Cs2CaZn2Te4 (Ibam, #72) / r2SCAN meta-GGA / mass density: 4.44 g/cc / atomization energy per atom: 2.82 eV atom⁻¹
GdCo2Ni4Si4 (Amm2) / r2SCAN meta-GGA / formation energy per atom: -0.60 eV atom⁻¹
MgCoO3 (R-3, #148) / r2SCAN meta-GGA / atomic volume: 9.3 Å³ per atom
PbS (Cmcm, #63) / r2SCAN+rVV10 / formation energy per atom: -0.65 eV atom⁻¹ [experiment: PbS (Fm-3m): formation enthalpy = -100.4 kJ/mol (298 K)]
NaSrPo3 (Cmcm, #63) / r2SCAN+rVV10 / minimum principal-axis plasma energy ħω_p,min: 0.05 eV / solar absorption efficiency of a flat surface: 41 % / −ε1/ε2 at 555 nm: 1.82 / reflectivity at 555 nm: 68 % / daylight transmittance at a film thickness of 10 nm: 88 % / reflectance difference between polarizations at 555 nm: 65 points
Sc2InN3 (I4/mmm, #139) / DFT (PBE) / calculated band gap: 0.53 eV
Li2AgF6 (Cmmm, #65) / DFT (PBEsol) / calculated band gap: 0.00 eV
Ni3InPbS2 (R-3m, #166) / DFT (PBEsol) / electrical resistivity of a square nanowire 8 nm wide at 300 K: 44.9 uOhm cm
Lu2Fe2Ga11 (P4/mmm, #123) / r2SCAN meta-GGA / mass density: 8.16 g/cc / E_compound − E_competing phases: 109 meV per atom / atomization energy per atom: 3.51 eV atom⁻¹ / N(EF): 0.44 per eV per atom
KTlBi2S4 (Imma, #74) / r2SCAN+rVV10 / conduction-band density of states effective mass: 0.22 m0 / smallest principal value of the conduction-band effective mass tensor: 0.14 m0 / m*e along the heaviest axis: 0.56 m0 / CB to CB+1 separation ΔE at the CBM k-point: 0.13 eV / DOS effective mass md* for holes: 0.17 m0 / lowest hole effective mass in any crystal direction: 0.15 m0
hcp Zn (P6_3/mmc, #194) / DFT (PBEsol) / cell parameter a: 2.635 angstrom / unit cell dimension c: 4.626 angstrom / mass density: 7.805 g/cc / average nearest-neighbor distance ⟨dNN⟩: 2.635 angstrom / average nearest-neighbor distance around Zn (CN = 12): 2.702 angstrom [experiment: a = 2.66, c = 4.96 Å (hcp), density = 7.13 g/cm³ (at STP)]
Nb4CN2 (I4/mmm, #139) / DFT (PBEsol) / formation energy per atom: -0.99 eV atom⁻¹
RbBi3O4Cl2 (Amm2) / r2SCAN meta-GGA / formation energy per atom: -1.51 eV atom⁻¹
Ca5Mn2Sn2Te3 (I4/mmm, #139) / r2SCAN meta-GGA / calculated minimum direct band gap: 0.22 eV
wurtzite AlAs (P6_3mc, #186) / r2SCAN meta-GGA / net magnetic moment μ: 0.00 μB per atom
EuNi5 (P6/mmm, #191) / DFT (PBE) / formation energy per atom: -0.17 eV atom⁻¹
ScGa15N16 (P3m1, #156) / r2SCANh / formation energy per atom: -0.73 eV atom⁻¹
Rh2O3(II)-type In2O3 / r2SCAN meta-GGA / static dielectric constant ε0: 13.5
Li4Ni3Cu2Ge3 (P3m1, #156) / r2SCAN meta-GGA / mass density: 6.44 g/cc / E_compound − E_competing phases: 56 meV per atom / atomization energy per atom: 3.58 eV atom⁻¹ / N(EF): 0.38 per eV per atom
NaAgCl2 (P-3m1, #164) / GLLB-SC / calculated band gap: 3.46 eV
B2 MgPd / r2SCAN meta-GGA / atomic volume: 15.7 Å³ per atom [experiment: volume = 15.78 Å³/atom (diffraction)]
Li7MgMoO6F3 (P312, #149) / HSE06 hybrid DFT / calculated minimum direct band gap: 4.32 eV
K3MnFeS4 (P1) / HSE06 hybrid DFT / calculated band gap: 2.64 eV
rock-salt CsCl (Fm-3m) / DFT (PBE) / G_VRH: 6.14 GPa / modulus of elasticity (Hill average): 15.78 GPa / second-order elastic constant C11: 26.96 GPa / second-order elastic constant C12: 4.94 GPa / second-order elastic constant C44: 4.06 GPa [experiment: CsCl (Pm-3m): shear modulus = 10.1 GPa, Young's modulus = 25 GPa]
Rb2Sr(O2)2 (I-42d, #122) / HSE06 hybrid DFT / calculated minimum direct band gap: 4.26 eV
TlYS2 (R-3m, #166), on the lattice of KYS2 / DFT (PBEsol) / harmonic average of the effective mass of holes over crystal directions: 0.300 m0
YScGa2N4 (P4mm, #99) / SCAN (remark: doubtful: it includes the strain energy of another functional's geometry) / formation energy per atom: -1.03 eV atom⁻¹
Li2CuVS4 (P-42m, #111) / HSE06 hybrid DFT / calculated band gap: 2.34 eV
LiBi2 (I4/mmm, #139) / r2SCAN, from the optical spectrum / Drude plasma energy ħω_p: 8.13 eV
MoReS4 (Pmma, #51), 2D form, 2 layers / PBE+D3(BJ) / cleaving energy: 0.60 J m-2
Li2MgSn (F-43m, #216) / r2SCAN meta-GGA / atomic volume: 19.4 Å³ per atom
Fr2NaYF6 (Fm-3m, #225) / HSE06 hybrid DFT (remark: without LO-TO splitting) / maximum zone-center phonon frequency (no LO-TO splitting): 450 cm⁻¹